Task: estimate the DFT-r2SCAN result for Na2NiIO6 (space group C2/m).
Answer: unsigned on-site spin magnetic moment (Ni, w/ SOC) 1.86 μ_B, unsigned on-site spin magnetic moment (O, w/ SOC) 0.17 μ_B and net spin magnetic moment including spin–orbit interaction 2.99 μB per formula unit

Q: What does DFT (LDA) give for 3R-TaS2 (space group R3m)?
A: The atomic volume is 18.3 Å^3/atom.
When TaS2 (Fmm2) is measured, the volume is 35.06 Å³/atom (diffraction).

Q: What does r2SCAN+U, scaled to measurement give for Ba2MgF6 (space group I4/mmm)?
A: The Mn²⁺ emission energy (r2SCAN+U) is 1.92 eV.

Q: What does DFT-r2SCAN give for Mn3Fe3Ge2 (space group P-6m2)?
A: The bare conduction-electron plasma energy E_p is 3.13 eV, the energy of the lowest-lying plasmon is 17.75 eV, the total solar absorptance of an opaque surface is 43 %, the light transmittance τ_v of a 10 nm layer is 22 % and the ⟨ε_2^inter⟩ (800–2500 nm) is 38.

Q: What does r2SCAN+rVV10 shifted to the HSE06 gap give for InPuCl5 (space group C2/c)?
A: The calculated onset–gap separation (E_onset − E_gap) is 0.08 eV, the direct optical absorption onset E_onset at 10 μm⁻¹ is 1.47 eV, the α_direct at λ = 589 nm is 9.9 per μm and the maximum theoretical PV efficiency for a 0.5-micrometer-thick absorber (direct absorption only) is 30.2 %.

Task: estimate the DFT-r2SCAN result for Hf2Co2In (space group P4/mbm).
Answer: E_f -0.33 eV per atom

Q: What does r2SCAN+rVV10 give for K2SrPaSe4 (space group P2/m)?
A: The zz component of the Sr electric-field-gradient tensor in its principal axis system is 2.93 ×10²¹ V/m², the asymmetry parameter η of the Sr EFG tensor is 0.48, the abs(C_Q) for Sr is 21.6 MHz and the position of the highest-frequency peak in the strontium NQR spectrum is 3.54 MHz.

Task: estimate the DFT-r2SCAN result for Pd7BiTe2 (space group I4/mmm).
Answer: DOS at E_F with SOC 0.44 per eV per atom

Q: What does AM05 give for alpha-VIr (space group Cmmm)?
A: The electronic density of states near the Fermi level (within about 0.2 eV) is 0.667 states/eV per atom and the average electron speed at the Fermi level is 2.697 10⁵ m/s.

Q: What does rev-vdW-DF2 give for MnFe2Al3 (space group P4/mmm)?
A: The lowest zone-center optical phonon frequency (negative if imaginary) is 168.0 cm-1.

Task: estimate the DFT-r2SCAN result for Zr2Pd2CuAgIn2 (space group P-4m2).
Answer: E_f -0.50 eV per atom

Q: What does MACE-MPA-0 (machine-learned potential) give for CrFeSi2 (space group Fm-3m)?
A: The E_f is -0.24 eV per atom.